r2SCAN meta-GGA gives Pb4Hf3TiO12 (Pm) a bulk modulus of 136 GPa.
r2SCAN meta-GGA gives MgRuRhSn (F-43m) a bulk modulus of 172 GPa.
r2SCAN meta-GGA gives La3Pd4 (R-3) a bulk modulus of 77 GPa.
r2SCAN meta-GGA gives SrCaAl4 (F-43m) a bulk modulus of 56 GPa.
r2SCAN+rVV10 gives elpasolite cesium sodium yttrium fluoride (Fm-3m) a bulk modulus of 42 GPa.
r2SCAN meta-GGA predicts that V6MoFe5 (Immm) has a bulk modulus of 120 GPa.
r2SCAN meta-GGA gives L12 ScGa3 a bulk modulus of 83 GPa.
r2SCAN meta-GGA predicts that CaCu2Al3 (P6/mmm) has a bulk modulus of 89 GPa.
r2SCAN meta-GGA predicts that CaPd2Al5 (Immm) has a bulk modulus of 89 GPa.
PET-MAD-S 1.6 (machine-learned potential) gives Hf2ZnC (Cmcm) a bulk modulus of 132 GPa.
SevenNet-l3i5 (machine-learned potential) predicts that Sr2AsBr (R-3m) has a bulk modulus of 30 GPa.
PET-MAD-S 1.6 (machine-learned potential) gives Bi6Se5 (C2/m) a bulk modulus of 34 GPa.
PET-OMAD-S (machine-learned potential) predicts that Ru2Ge (P-62m) has a bulk modulus of 236 GPa.
r2SCAN meta-GGA gives Zr6AgAl (I4/mmm) a bulk modulus of 96 GPa.
r2SCAN+U gives LaMo3(BO3)4 (R32) a bulk modulus of 166 GPa.
r2SCAN meta-GGA gives MoRh8 (I4/mmm) a bulk modulus of 283 GPa.
r2SCAN meta-GGA predicts that hollandite KIr4O8 (C2/m) has a bulk modulus of 148 GPa.
r2SCAN+rVV10 predicts that Al2AsP (P-4m2) has a bulk modulus of 85 GPa.
GGA-PBEsol predicts that YAg5As (P4/mmm) has a bulk modulus of 88 GPa.
r2SCAN meta-GGA gives HfNiAl (P-62m) a bulk modulus of 158 GPa.
r2SCAN meta-GGA gives FeRuGa6 (Cmmm) a bulk modulus of 120 GPa.
r2SCAN meta-GGA gives Cu3F8 (P21/c) a bulk modulus of 43 GPa.
r2SCAN meta-GGA gives LaHfGe3 (P63/mmc) a bulk modulus of 96 GPa.
In experiments on MgFe2O4 (Fd-3m), the bulk modulus is 182 GPa (inverse spinel, powder). r2SCAN+U predicts that magnesioferrite (magnesium ferrite) has a bulk modulus of 174 GPa.
r2SCAN meta-GGA predicts that Pd5Cu2Sb (I4/mmm) has a bulk modulus of 168 GPa.
r2SCAN+rVV10 gives HgPb2Sb2 (R-3m) a bulk modulus of 49 GPa.
r2SCAN meta-GGA predicts that V3Fe4Ga (R-3m) has a bulk modulus of 131 GPa.
In experiments on AlB2 (P6/mmm), the bulk modulus is 170 GPa. r2SCAN meta-GGA predicts that aluminum diboride (AlB2) (P6/mmm) has a bulk modulus of 194 GPa.
r2SCAN meta-GGA predicts that Ca2RuGa3 (P63/mmc) has a bulk modulus of 74 GPa.
PET-OMat-S+D3(BJ) (machine-learned potential) gives Y2In2Se3S3 (Cm) a bulk modulus of 37 GPa.
r2SCAN+rVV10 gives C13H7Cl3O3 (P-1) a bulk modulus of 13 GPa.
r2SCAN meta-GGA gives MgCdS2 (Pna21) a bulk modulus of 60 GPa.